{"compound": "Pu₂RbCs₃Br₉", "space_group": "C2/m, no. 12", "method": "r2SCAN+rVV10", "enthalpy of formation [eV atom⁻¹]": -1.98}
{"compound": "Ga₃Cu₂Sr₂", "space_group": "C2/m, no. 12", "method": "r2SCAN", "ρλ along the worst axis [×10⁻¹⁶ Ω m²]": 25.4}
{"compound": "TlSbF₄", "space_group": "P2₁/c, no. 14", "method": "r2SCAN", "Fröhlich polaron constant α of conduction electrons": 6.73, "dimensionless Fröhlich hole–phonon coupling constant": 10.1, "mean LO phonon frequency ω_LO [meV]": 30}
{"compound": "C24H30CdN4O10S2", "space_group": "C2", "method": "r2SCAN+rVV10", "elastic stiffness C44 [GPa]": 5.9, "elastic stiffness C55 [GPa]": 9.2, "elastic stiffness C66 [GPa]": 6.5, "elastic stiffness C15 [GPa]": -7.7, "elastic stiffness C25 [GPa]": 0.5, "elastic stiffness C35 [GPa]": -1.4}
{"compound": "Ga₈InRu₃Y₃", "space_group": "Pm-3m, no. 221", "method": "r2SCAN", "mean atomic volume [Å3/atom]": 17.6}
{"compound": "lanthanum sulfide", "space_group": "R-3, no. 148", "method": "r2SCAN", "frequency of the lowest Γ-point optical mode (negative values denote imaginary frequencies) [cm⁻¹]": 70.11, "average high-frequency dielectric constant": 5.009, "orientationally averaged refractive index in the long-wavelength limit": 2.238, "birefringence Δn (n_e − n_o)": -0.148, "measured": "La2S3 (γ, Th3P4-defect structure, I-43d): electronic permittivity 7, refractive index 2.8 (at 550 nm)"}
{"compound": "HfTl₂Se₃", "space_group": "P2₁/m, no. 11", "system": "electron self-trapping", "method": "r2SCAN+rVV10", "remark": "no self-trapped carrier was found", "stabilisation energy of the self-trapped state [eV]": 0.00}
{"compound": "IrTi₃N", "space_group": "Imma, no. 74", "method": "r2SCAN", "mean imaginary part of the interband dielectric function from 800 to 2500 nm": 35}
{"compound": "HfSrSiO₅", "space_group": "C2/c, no. 15", "system": "free holes", "method": "r2SCAN+SOC", "max. power factor/τ (T = 300 K) [×10¹⁰ W/(m K² s)]": 30, "max. power factor/τ (T = 600 K) [×10¹⁰ W/(m K² s)]": 37, "max. power factor/τ (T = 900 K) [×10¹⁰ W/(m K² s)]": 38}
{"compound": "MnIn2F8", "space_group": "C2/m", "method": "r2SCAN+U", "T_CW [K]": -11}
{"compound": "anti-K2NiF4-type K₄OBr₂", "system": "under uniaxial strain of +2% in the [110] direction", "method": "PBEsol", "strain energy [meV/atom]": 0.743, "uniaxial tensile stress (negative in compression) [GPa]": 0.414}
{"compound": "Bi₄Ni₄Hf₃", "space_group": "I-42m, no. 121", "system": "vacant Ni site (Vac_Ni), optimal growth conditions for forming the defect", "method": "r2SCAN with HSE06 band edges", "defect formation energy at mid-gap [eV]": 0.73}
{"compound": "AlHg₂AgSe₄", "space_group": "I-42m, no. 121", "method": "HSE06+D3", "mean atomic volume [Å3/atom]": 25.8}
{"compound": "La3SnN2", "space_group": "Pmmn", "method": "r2SCAN+rVV10", "mean atomic volume [Å3/atom]": 24.9}
{"compound": "CsCl-type CuSc", "method": "r2SCAN+rVV10", "width of the photon-energy interval showing hyperbolic behaviour [eV]": 0.00, "CIELAB chroma C*_ab": 16, "lightness in CIE L*a*b* colour space": 68, "color coordinate a*": 6, "colour coordinate b*": 15, "minimum plasma energy over polarizations [eV]": 5.60}
{"compound": "alpha-zinc borate phosphate", "system": "free holes", "method": "HSE06+SOC", "max. power factor/τ (T = 300 K) [×10¹⁰ W/(m K² s)]": 14, "max. power factor/τ (T = 600 K) [×10¹⁰ W/(m K² s)]": 17, "max. power factor/τ (T = 900 K) [×10¹⁰ W/(m K² s)]": 18}
{"compound": "Zr2CoPTe", "space_group": "P63/mmc", "method": "r2SCAN", "Te 5s orbital occupancy per atom": 1.7, "occupied Te 5s band centre relative to E_F [eV]": -12.28, "Te 5p orbital occupancy per atom": 4.5, "occupied Te 5p band centre relative to E_F [eV]": -3.94}
{"compound": "double perovskite OsLa₂NaO₆", "method": "r2SCAN", "T_CW [K]": -67, "measured": "Curie-Weiss temperature -74 K (from the magnetic susceptibility)"}
{"compound": "PaON", "space_group": "F-43m", "method": "r2SCAN", "mean atomic volume [Å3/atom]": 13.1}
{"compound": "AlMo", "space_group": "Pmma, no. 51", "method": "HSE06", "remark": "doubtful: it includes the strain energy of another functional's geometry", "enthalpy of formation [eV atom⁻¹]": -0.11}
{"compound": "Au₄Cu₃", "space_group": "C2/m, no. 12", "method": "r2SCAN", "unscreened intraband plasma energy [eV]": 8.18, "lowest unscreened intraband plasma energy over electric-field directions [eV]": 7.91, "plasmonic FOM (−Re ε/Im ε) at 633 nm": 1.3, "α_s (opaque sample) [%]": 22, "visible light transmittance of a 10 nm film [%]": 41, "hyperbolic spectral bandwidth Δ(ħω) [eV]": 0.00}
{"compound": "vanadium pentafluoride", "space_group": "P2₁, no. 4", "method": "HSE06", "calculated bandgap energy [eV]": 4.92}
{"compound": "Zr2AgAuZn2", "space_group": "Amm2", "method": "HISS", "calculated bandgap energy [eV]": 0.00}
{"compound": "Sn₃Ge₅", "space_group": "R3m, no. 160", "method": "r2SCAN", "remark": "metallic, and in good metals electrons carry most of the heat; the lattice part leaves out scattering by electrons, so may be too high", "frequency of the lowest Γ-point optical mode (negative values denote imaginary frequencies) [cm⁻¹]": 34.25, "directionally averaged lattice thermal conductivity κ_L at 300 K [W/mK]": 12.42, "lattice thermal conductivity κ_⊥ (normal to c) at 300 K [W/mK]": 14.46, "c-axis lattice thermal conductivity at 300 K [W/mK]": 8.336, "average κ_L at 300 K (isotopically pure) [W/mK]": 13.35}